Simulation summary

r2SCAN with the coupling to phonons run on B1 SeY finished: r2SCAN Sommerfeld coefficient = 4.60 mJ/(mol K²)
r2SCAN+rVV10 with HSE06 band edges run on BiSbTe₃ in P2/m, Ti dopant on a Bi site (Ti(Bi)) finished: number of unpaired electrons per defect of charge +1 = 0.00, number of unpaired electrons per defect of charge 0 = 1
r2SCAN+rVV10 run on AgCl₂(213) in I4₁/amd finished: work function = 6.89 eV
r2SCAN run on GeLa₁₂Si₆ in Im3̄ finished: number of electrons per f.u. not assigned to any atom = 0.56
r2SCAN run on Rh2PtZn3 in P4/mmm finished: mean Bader charge on rhodium atoms = -0.47 e, mean Bader charge on platinum atoms = -0.67 e, mean Bader charge on zinc atoms = 0.54 e
r2SCAN run on Y3Rh2 in I4/mcm finished: average Bader volume per Y atom = 16.8 Å3, average Bader volume per Rh atom = 31.8 Å3
r2SCAN+rVV10 with HSE06 band edges run on Ag₃SSe₃V in R3m, F dopant on a S site (F(S)), at the defect's most favorable μ limit finished: formation energy ΔEf with the Fermi level at the center of the bandgap = 1.31 eV
PBEsol+DMFT run on Ca2CuO3 in Immm, +1.5% uniaxial strain along [001], other dimensions held finished: calculated band gap Eg = 1.33 eV; vs experiment: unstrained Ca2CuO3 (Immm): band gap = 1.7 eV (electron spectroscopy)
r2SCAN run on KAcONH in R3m finished: average volume per atom = 17.4 A^3/atom
r2SCAN run on Sc7In3 in Immm finished: formation energy from the elements = -0.42 eV per atom
r2SCAN+rVV10 run on amorphous Si63B21K16 oxide (remark: a learned potential made the glass) finished: isochoric specific heat capacity from harmonic phonons at 100 K = 0.306 J/g·K, isochoric specific heat capacity from harmonic phonons at 150 K = 0.447 J/g·K, isochoric specific heat capacity from harmonic phonons at 200 K = 0.566 J/g·K, isochoric specific heat capacity from harmonic phonons at 250 K = 0.667 J/g·K, isochoric specific heat capacity from harmonic phonons at 300 K = 0.753 J/g·K, isochoric specific heat capacity from harmonic phonons at 400 K = 0.887 J/g·K
r2SCAN with HSE06 band edges run on Hf₃N₂O₃ in Cm, Cl dopant on an O site (Cl(O)), crystallographic site 2a located at 0.91, 0, 0.82 finished: ZPL energy for hole capture by the 0 charge state = 3.34 eV, lattice relaxation energy for hole capture by the 0 charge state = 1.01 eV, average phonon energy for hole capture in charge state 0 = 47 meV, Huang–Rhys factor S (lower bound, hole capture, q = 0) = 21.5, luminescence band maximum for radiative capture of a hole by the defect with charge 0 = 2.33 eV